Simulation summary

monoclinic PbZrSiO5 (No. 15)
functional: HSE06 hybrid DFT
calculated Eg (direct): 4.86 eV
calculated band gap including spin-orbit coupling: 4.32 eV
calculated direct band gap with SOC: 4.49 eV

CaPt3P2F2 (C2/m)
functional: PET-MAD, harmonic, on a structure that the potential relaxed and DFT didn't
frequency of the softest zone-centre optic mode with a machine-learning interatomic potential (negative when imaginary): 7 1/cm
highest Γ-point phonon frequency without LO-TO splitting (machine-learning potential): 450 1/cm
minimum phonon frequency over cell-doubling q-points with a machine-learned interatomic potential (negative values denote imaginary frequencies): -32 1/cm
largest imaginary phonon frequency from a machine-learning potential (given as negative, 0 if none): -32 1/cm
phonon ω_max (MLIP): 466 1/cm

Ga4NPAs2 (C2)
functional: DFT (PBEsol)
average volume per atom: 18.7 Å³ per atom

Fe2AlB2 (Cmmm)
functional: r2SCAN+SOC
average DOS within approximately ±0.2 eV of the Fermi level: 0.139 states/eV per atom
maximum site-projected spin moment: 1.602 μ_B
maximum magnitude of the site-projected orbital moment: 0.007 μ_B
measured: ordered moment = 1.22 μB (for Fe, 5 K, SQUID saturation magnetization per Fe atom)

hexagonal NaSiBO4 (No. 173)
functional: r2SCAN meta-GGA
Fröhlich α (electrons): 2.42
Eb (electron polaron): 203 meV
m*_pol (electron): 0.85 m0
Fröhlich coupling constant α for holes: 5.67
average energy of the polar longitudinal-optic modes: 81 meV

KCeGeS4 (P21)
functional: r2SCAN+rVV10 shifted to the HSE06 gap
direct absorption onset at α = 1 μm⁻¹: 3.35 eV
calculated optical absorption onset relative to Eg: 0.11 eV
direct absorption onset at α = 10 μm⁻¹: 5.32 eV
optical absorption coefficient for vertical transitions at a wavelength of 589 nm: 0.00 per μm
ideal solar cell efficiency η (thickness L = 0.5 μm, direct absorption): 1.1 %

orthorhombic La3PtSi2 (No. 62)
functional: r2SCAN meta-GGA
density of states at the Fermi energy including spin-orbit interaction: 0.48 per eV per atom
binding energy per atom relative to free atoms (SOC included): 5.28 eV atom⁻¹

Mg3CdZn2Se6 (P1)
functional: r2SCAN+rVV10
E_f: -1.11 eV atom⁻¹

tetragonal K2AuPuO6 (No. 139)
functional: r2SCAN shifted to the HSE06 gap
refractive index at 589 nm (E ⊥ c): 3.67
refractive index along the c axis at 589 nm: 2.15

cubic Li2AgSb (No. 216)
functional: r2SCAN meta-GGA
E_f: -0.52 eV atom⁻¹

AlAsO4 (Cmmm), at 300 K
functional: r2SCAN meta-GGA
κ_lat (a axis): 54 W/mK
b-axis lattice thermal conductivity: 27 W/mK
lattice part of the thermal conductivity along c: 68 W/mK

ScNbFe4 (F-43m)
functional: DFT (PBEsol)
wavenumber of the lowest-lying optical phonon at the Brillouin zone centre (negative if imaginary): 164.2 1/cm

hexagonal HfSe (10-11) surface (No. 187), terminated by Hf over Se
functional: r2SCAN meta-GGA
vacuum work function: 3.04 eV

monoclinic Na2HgPdF8 (No. 10)
functional: r2SCAN meta-GGA
E_hull: 22 meV atom⁻¹
atomization energy per atom: 3.22 eV atom⁻¹
density: 4.82 g/cm³
E_form (SOC): -2.073 eV atom⁻¹

D03 Ta3W (Fm-3m), (210) surface
functional: r2SCAN meta-GGA
vacuum work function: 4.11 eV

orthorhombic iron monouranate (No. 29)
functional: r2SCAN+U shifted to the HSE06 gap
n∞: 2.42
high-frequency dielectric constant: 5.86
index of refraction at 589 nm: 2.50
long-wavelength birefringence: 0.244
589 nm birefringence: 0.211
direct absorption onset at α = 1 μm⁻¹: 1.57 eV

monoclinic Li3Mg2RuO6 (No. 12)
functional: HSE06 hybrid DFT
calculated Eg (direct): 2.92 eV

Ba2NbO3N (Immm)
functional: r2SCAN meta-GGA
me* along b: 0.16 m0
me* along a: 0.27 m0

monoclinic Eu2Cl5 (No. 15)
functional: r2SCAN+rVV10
plasma energy ħω_p: 0.20 eV
root mean square (RMS) electron velocity on the Fermi surface: 0.13 ×10⁵ m/s
ρλ: 181 ×10⁻¹⁶ Ω m²
ħω_p,min: 0.17 eV
highest plasma frequency ωp in any direction: 0.23 eV
product of resistivity and electron mean free path along the most favourable axis: 140 ×10⁻¹⁶ Ω m²

Fm-3m CdF2(110) on R3m GeTe(11-20)
functional: r2SCAN+rVV10 with HSE06 band edges
hole barrier from CdF2 into GeTe: -4.85 eV
electron barrier from GeTe into CdF2: -0.332 eV

monoclinic La2Ti2SiO9 (No. 12), Si vacancy
functional: r2SCAN with HSE06 band edges
number of singly occupied orbitals in the +3 charge state: 1
number of singly occupied orbitals in the +2 charge state: 0.00
number of singly occupied orbitals in the +1 charge state: 1
number of singly occupied orbitals in the 0 charge state: 2
number of singly occupied orbitals in the -1 charge state: 1

Pr2Cu2Cd (C2/m)
functional: r2SCAN meta-GGA
plasma energy ħω_p: 3.61 eV
root mean square (RMS) electron velocity on the Fermi surface: 3.86 ×10⁵ m/s
ρλ: 15.9 ×10⁻¹⁶ Ω m²
ħω_p,min: 3.20 eV
highest plasma frequency ωp in any direction: 4.05 eV
product of resistivity and electron mean free path along the most favourable axis: 13.3 ×10⁻¹⁶ Ω m²

Sr2GaBiSb (Pmmn)
functional: r2SCAN+rVV10
stiffness coefficient c44: 23.6 GPa
stiffness coefficient c55: 17.7 GPa
stiffness coefficient c66: 13.1 GPa

BSi2P (I-42d), at 2 GPa
functional: HSE06 hybrid DFT
volume strain εV: -1.502 %